- CsTcS2O8 [P-3, #147]: DFT (r2SCAN) electron density of states mass 6.2 m_e, effective density of conduction states at 300 K 3.9e+20 per cm³, distance to the next conduction band of its spin 0.18 eV, distance to the conduction bottom of the other spin 1.31 eV, hole mass 14 m_e, hole density of states mass 9.0 m_e
- TiAl [Cmcm]: DFT (r2SCAN) elastic constant (C11) 199 GPa, elastic constant (C12) 62.6 GPa, elastic constant (C13) 85.7 GPa, elastic constant (C22) 240 GPa, elastic constant (C23) 69.4 GPa, elastic constant (C33) 225 GPa
- Cu4Se3 [R-3m, #166]: optB86b-vdW net moment 0.00 μB per atom
- RuZr5Sb2 [I4/mcm, #140]: DFT (r2SCAN) colour CIELAB (L*) 74, colour CIELAB (a*) -1, colour CIELAB (b*) 1, colour CIELAB (C*) 1
- AsSe2 [C2, #5], Se-site P, 4c site at fractional coordinates (0.03, 0.28, 0.93), growth optimized for forming this defect: r2SCAN+rVV10 with HSE06 band edges formation energy with Fermi level at valence band top (charge +1) 0.68 eV, formation energy with Fermi level at valence band top (charge -1) 1.56 eV
- wolframite WNiO4, ε_biax = +1.5% in the (010) plane: MACE-MPA-0 (machine-learned potential) (remark: not the ground state) lowest optical phonon at the zone centre (negative if imaginary) 102.3 cm⁻¹
- W2C [Pbcn, #60], neutral C vacancy, C-rich chemical potentials: DFT (r2SCAN) unrelaxed formation energy 0.58 eV, change of net moment 0.0 μB
- GaLiSeS [I212121, #24]: hybrid DFT (HSE06) lowest optical phonon at the zone centre (negative if imaginary) 91.52 cm⁻¹
- ordered MgSe0.5S0.5 [P-4m2, #115]: DFT (r2SCAN) largest longitudinal e 0.30 C/m², largest longitudinal d 5.3 pC/N, largest shear d 9.1 pC/N, size of hydrostatic d 0.0 pC/N, largest longitudinal g 87.8 mV m/N, largest thickness coupling k2 1.7 %
- Si(100) covered by LaPd3: r2SCAN with HSE06 band edges (remark: this method failed its lab check) electron barrier 0.40 eV, hole barrier 0.72 eV
- ordered AlP0.5As0.25Sb0.25 [R3m, #160], ε_biax = +1.5% in the (0001) plane: DFT (r2SCAN) energy relative to the unstrained cell 5.230 meV/atom, mean in-plane stress, positive in tension 2.376 GPa
- Ca8As5S [I-4, #82]: r2SCAN+rVV10 mean Bader charge (Ca) 1.40 e, mean Bader charge (As) -1.93 e, mean Bader charge (S) -1.57 e
- MgGaN [P4/nmm], electrons: r2SCAN + SOC (remark: The undoped crystal's own electrons and holes change the coefficient by 10 μV/K or more up to 10²¹ per cm³ at 300 K, up to 10²¹ at 600 K and up to 10²¹ at 900 K, and the second set's often at heavier doping and lower temperature too. Those values hang on the overlap, and on giving electrons and holes the same relaxation time. r2SCAN can close a real gap) highest power factor over relaxation time (300 K) 0.71 ×10¹⁰ W/(m K² s), highest power factor over relaxation time (600 K) 1.2 ×10¹⁰ W/(m K² s), highest power factor over relaxation time (900 K) 2.7 ×10¹⁰ W/(m K² s)
- perovskite GaYO3: DFT (r2SCAN) Frohlich binding (hole) 323 meV, Frohlich binding (electron) 128 meV
- double perovskite PtZnLa2O6, Pt on the Zn site: r2SCAN with HSE06 band edges (remark: further charges may be stable) zero phonon line (hole capture at charge +1) 1.80 eV, relaxation energy (hole capture at charge +1) 0.63 eV, mean phonon energy (hole capture at charge +1) 47 meV, lower bound on the Huang Rhys factor (hole capture at charge +1) 13.2, classical barrier to nonradiative capture (hole capture at charge +1) 0.55 eV, emission peak if radiative (hole capture at charge +1) 1.17 eV
- Al2CuAgSe4 [I-42m, #121]: HSE06 + SOC undoped conductivity over relaxation time (a, 900 K) 0.00016 ×10¹⁸ per Ω m s, undoped conductivity over relaxation time (c, 900 K) 0.00012 ×10¹⁸ per Ω m s
- PtIr2Fe [P2/m, #10]: DFT (r2SCAN) largest spin moment within a sphere 3.35 μB
- PbCs2ClBr5 [I4mm, #107]: DFT (PBEsol) lowest optical phonon at the zone centre (negative if imaginary) 22.20 cm⁻¹
- Ni4GaSn [Pmc21]: DFT (r2SCAN) interband ε2 (0.5 eV) 92, interband ε2 (0.75 eV) 81, interband ε2 (1 eV) 44, interband ε2 (1.25 eV) 29, interband ε2 (1.5 eV) 24, interband ε2 (2 eV) 15
- L21 Fe2MnSi, (110) in-plane biaxial strain of +1.6%, no out-of-plane cell relaxation: hybrid DFT (HSE06) (remark: doubtful) lowest optical phonon at the zone centre (negative if imaginary) -715.3 cm⁻¹
- NiSi on InAs(001): DFT (r2SCAN) interface energy 1.30 J/m²
- SrBa8Sb6 [R-3, #148]: hybrid DFT (HSE06) calculated least direct gap 1.11 eV, calculated band gap with spin-orbit coupling 0.62 eV, calculated least direct gap with spin-orbit coupling 1.05 eV
- α-GaCuO2, ε_biax = +1% in the (10-10) plane: hybrid DFT (HSE06) (remark: without LO-TO splitting) top optical phonon 710 cm⁻¹ [observed: unstrained GaCuO2 (rhombohedral delafossite, R-3m): highest zone-centre phonon 729 cm⁻¹ (Raman spectroscopy)]
- MgCr3S3O24Se3 [P1, #1]: r2SCAN+U mean Bader charge (Mg) 1.80 e, mean Bader charge (Cr) 2.07 e, mean Bader charge (Se) 3.05 e, mean Bader charge (S) 4.14 e, mean Bader charge (O) -1.23 e